PET-OMAD-S (machine-learned potential) gives Sn2Hg3Se2Te3 (C2/m) a volume of 26.6 Å³ per atom.
r2SCAN predicts that Au3In (P63/mmc) has a volume of 18.4 Å³ per atom. In the lab, Au3In (Pmmn) shows a volume of 17.98 Å³/atom (diffraction).
PBEsol predicts that CoPd5 (P-62m) (+2.25% biaxial strain in the (10-10) plane) (remark: without LO-TO splitting) has a highest zone-center phonon of 212 cm⁻¹.
r2SCAN gives Zr4Co4Ge7 (I4/mmm) a field gradient Vzz (Co) of -2.17 ×10²¹ V/m², a field gradient's asymmetry (Co) of 0.78, a quadrupole coupling size (Co) of 22.1 MHz and a highest NQR line (Co) of 4.42 MHz.
HSEsol gives Rh2FeAl (P4/mmm) a magnetic moment of 1.13 μB per atom.
PBEsol gives TiVC (Pmn21) a volume of 11.8 Å³ per atom.
evGW0@r2SCAN gives Zn2InAl3O8 (R-3m) a calculated band gap of 5.32 eV.
r2SCAN+rVV10 and r2SCAN predicts that BaY2S4 (Pnma) has a strongest Raman line of 287 cm-1, a strongest Raman line percent of area of 17, a strongest Raman line efficiency of 110 ×10⁻⁹ per cm per sr, a total Raman efficiency of 660 ×10⁻⁹ per cm per sr and a mean electronic permittivity of 5.48.
r2SCAN predicts that La4Y3ScS8 (R-3m) has an elastic constant (C11) of 149 GPa, an elastic constant (C12) of 43.4 GPa, an elastic constant (C13) of 77.4 GPa, an elastic constant (C33) of 124 GPa, an elastic constant (C44) of 72.8 GPa and an elastic constant (C14) of -30.2 GPa.
PET-OMAD-S (machine-learned potential) predicts that Cu4Cd3GeBi4 (P-43m) has a longitudinal speed of sound in a polycrystal of 3.052 km/s, a transverse speed of sound in a polycrystal of 1.311 km/s and an elastic Debye temperature of 158.0 K.
HSE06 gives AgCuPO4 (I-4) a sizes of the largest moments within atomic spheres (Cu) of 0.78 μB.
r2SCAN gives Ag2Ga2Se3S (C2) (at 300 K) a lattice thermal conductivity within one 100 nm grain (a) of 0.54 W/(m K), a lattice thermal conductivity within one 100 nm grain (b) of 0.54 W/(m K) and a lattice thermal conductivity within one 100 nm grain (c) of 0.49 W/(m K).